Computed values

According to r²SCAN, Mg₄MoO₃N₂ [P6₃/mmc, No. 194] has a formation energy of -2.21 eV/atom. At the r2SCAN+rVV10 level, Cs5Pb3F15 [R3m] shows a formation energy of -2.69 eV/atom. At the HSE06+D3 level, Zr₂N₂Se [P-3m1, No. 164] shows a formation energy of -1.88 eV/atom. At the r²SCAN level, PtNiSi₂ [Pmn2₁, No. 31] (remark: doubtful: it includes the strain energy of another functional's geometry) shows a formation energy of -0.57 eV/atom. At the PBEsol level, Pd₂GeSi [Pmm2, No. 25] shows a formation energy of -0.51 eV/atom. At the PET-OMat-S (machine-learned potential) level, MgCu₂S₂ [I4/mmm, No. 139] shows a formation energy of -0.39 eV/atom. According to r2SCAN+U, K₂MgCrF₆ [Pmc2₁, No. 26] has a formation energy of -3.22 eV/atom. According to PBEsol, KAlTiO₄ [Pnn2, No. 34] has a formation energy of -2.84 eV/atom. According to r²SCAN, Ta₂MoH₂ [Imm2, No. 44] has a formation energy of -0.15 eV/atom. At the r²SCAN level, NaMgCoH6 [P3m1] shows a formation energy of -0.21 eV/atom. According to LDA, Ba₃AlSnF₅ [R3m, No. 160] has a formation energy of -3.14 eV/atom. At the PET-OMAD-S (machine-learned potential) level, LiTlSe₂ [I-42d, No. 122] shows a formation energy of -0.59 eV/atom. According to r²SCAN, RbGe₂ [P6₃/mmc, No. 194] has a formation energy of -0.12 eV/atom. According to PBE, LaPdSi [P6₃/mmc, No. 194] has a formation energy of -0.91 eV/atom. As measured, PbTe (Fm-3m) has a formation enthalpy of -70.6 kJ/mol (at 298 K). According to r2SCAN+rVV10, PbTe (lead(II) telluride) [P6₃/mmc, No. 194] has a formation energy of -0.48 eV/atom. At the r²SCAN level, Ca4Ga3Si5 [Fmm2] shows a formation energy of -0.48 eV/atom.